Computed values

Within DFT (r2SCAN), Ir$_{2}$Y$_{2}$Si$_{2}$C (C2/m) is found to have a ΔE$_{hull}$ of 93 meV atom⁻¹, a cohesive energy of the solid of 6.54 eV atom⁻¹, a N(E$_{F}$) of 0.40 per eV per atom, a γ$_{bare}$ of 6.65 mJ/(mol K²), a density ρ of 8.95 g/cm3 and a formation energy with SOC of -0.901 eV atom⁻¹. Rb$_{3}$MgPa$_{3}$S$_{8}$ (rubidium magnesium protactinium sulfide) (R$\bar{3}$m) was studied in r²SCAN+rVV10, where its ΔE$_{hull}$ equals 68 meV atom⁻¹, its cohesive energy of the solid equals 5.04 eV atom⁻¹, its N(E$_{F}$) equals 0.50 per eV per atom, its γ$_{bare}$ equals 17.7 mJ/(mol K²), its density ρ equals 4.76 g/cm3 and its formation energy with SOC equals -1.736 eV atom⁻¹. Sc3Mg2Ru (P4/mmm) was studied in DFT (r2SCAN), where its ΔE$_{hull}$ equals 0.0 meV atom⁻¹, its cohesive energy of the solid equals 3.93 eV atom⁻¹, its N(E$_{F}$) equals 0.40 per eV per atom, its γ$_{bare}$ equals 5.70 mJ/(mol K²) and its density ρ equals 3.71 g/cm3. Within DFT (r2SCAN), Y$_{2}$Al$_{3}$Ge$_{2}$ (yttrium aluminum germanide) (C2/m) is found to have a ΔE$_{hull}$ of 37 meV atom⁻¹, a cohesive energy of the solid of 4.41 eV atom⁻¹, a N(E$_{F}$) of 0.30 per eV per atom, a γ$_{bare}$ of 4.90 mJ/(mol K²) and a density ρ of 4.85 g/cm3. Within DFT (r2SCAN), the Mg-Ag-Ga compound Mg$_{2}$AgGa$_{5}$ (I4/mmm) is found to have a ΔE$_{hull}$ of 138 meV atom⁻¹, a cohesive energy of the solid of 2.54 eV atom⁻¹, a N(E$_{F}$) of 0.39 per eV per atom, a γ$_{bare}$ of 7.28 mJ/(mol K²) and a density ρ of 5.69 g/cm3. the Ru-Al compound RuAl$_{2}$ (Cmcm) was studied in DFT-PBEsol, where its lowest Γ-point phonon frequency excluding acoustic modes (imaginary reported as negative) equals 121.3 cm^-1, its α$_{V}$/3 (300 K) equals 9.335 ppm/K, its average Grüneisen parameter at 300 K equals 1.847, its constant-pressure heat capacity at 300 K equals 66.96 J/(mol K) and its entropy S at T = 298.15 K equals 71.01 J/(mol K). In experiments on RuAl2 (orthorhombic TiSi2 type, Fddd), the heat capacity is 62.01 J/(mol K) (ceramic, 300 K, laser flash). Ca$_{5}$Ag$_{2}$N$_{2}$ (calcium silver nitride) (C2/m) was studied in r²SCAN+rVV10, where its ΔE$_{hull}$ equals 142 meV atom⁻¹, its cohesive energy of the solid equals 3.56 eV atom⁻¹, its N(E$_{F}$) equals 0.25 per eV per atom, its γ$_{bare}$ equals 5.31 mJ/(mol K²) and its density ρ equals 3.30 g/cm3. the Ca-Pt-In-Ga compound CaPtInGa (Cmc2$_{1}$) was studied in DFT (r2SCAN), where its ΔE$_{hull}$ equals 22 meV atom⁻¹, its cohesive energy of the solid equals 4.07 eV atom⁻¹, its N(E$_{F}$) equals 0.40 per eV per atom, its γ$_{bare}$ equals 3.80 mJ/(mol K²), its density ρ equals 8.36 g/cm3 and its formation energy with SOC equals -0.807 eV atom⁻¹. Within r²SCAN+rVV10, amorphous GaSiTeSe (atomic ratio Ga:Si:Te:Se = 19:11:51:19) (remark: a learned potential made the glass) is found to have a vibrational contribution to the entropy at 300 K of 5.15 k_B per atom and an E$_{ZPE}$ of 26.3 meV atom⁻¹. Within DFT (r2SCAN), TbNiC$_{2}$ (terbium nickel carbide) (Amm2) is found to have a ΔE$_{hull}$ of 0.0 meV atom⁻¹, a N(E$_{F}$) of 0.28 per eV per atom, a γ$_{bare}$ of 2.68 mJ/(mol K²) and a density ρ of 8.24 g/cm3. Sc$_{3}$AsOS (P2$_{1}$/m) was studied in DFT (r2SCAN), where its ΔE$_{hull}$ equals 102 meV atom⁻¹, its cohesive energy of the solid equals 5.68 eV atom⁻¹, its N(E$_{F}$) equals 0.42 per eV per atom, its γ$_{bare}$ equals 6.00 mJ/(mol K²) and its density ρ equals 3.89 g/cm3. AlC (aluminum carbide) (R$\bar{3}$m) was studied in PET-MAD, harmonic, at constant volume, on a structure that the potential relaxed and DFT didn't, where its lattice specific heat C$_{v}$ at 298 K (harmonic phonons, ML potential) equals 32.4 J/(mol K).